{"formula": "SrPtSn", "sg": "Pnma", "xc": "r²SCAN", "width of hyperbolic range [eV]": 0.00, "mean interband ε2 from 800 to 2500 nm": 35}
{"formula": "Sc2Te3", "sg": "Immm", "case": "(010)-oriented surface, 17.3 Å film", "xc": "vdW-DF-cx", "surface ionization energy [eV]": 4.85}
{"formula": "MnCoIrSn", "sg": "Pmmm", "xc": "GGA-PBEsol", "lowest optical phonon at the zone centre (negative if imaginary) [cm⁻¹]": 101.7}
{"formula": "La2Sc2Sn2O", "sg": "I4/mmm", "case": "(101)-oriented surface, top layer La, then Sn", "xc": "r²SCAN", "work function [eV]": 2.67}
{"formula": "weberite-type Y3TaO7", "sg": "C222_1", "case": "CB electrons", "xc": "HSE06 + SOC", "Seebeck coefficient at 300 K (doping 1e+18 per cm³) [μV/K]": -573, "Seebeck coefficient at 300 K (doping 1e+19 per cm³) [μV/K]": -377, "Seebeck coefficient at 300 K (doping 1e+20 per cm³) [μV/K]": -199, "Seebeck coefficient at 300 K (doping 1e+21 per cm³) [μV/K]": -69}
{"formula": "In2NP", "sg": "P3m1", "case": "-1.5% biaxial strain in the (0001) plane", "xc": "r²SCAN", "energy relative to the unstrained cell [meV/atom]": 4.758, "mean in-plane stress, positive in tension [GPa]": -2.512}
{"formula": "Tl3VS4", "sg": "I-43m", "xc": "BEEF-vdW", "volume [Å³ per atom]": 29.4, "experiment": "volume 26.41 Å³/atom (diffraction)"}
{"formula": "TlWF6", "sg": "P-1", "xc": "r²SCAN+U", "Curie Weiss temperature [K]": -0.17}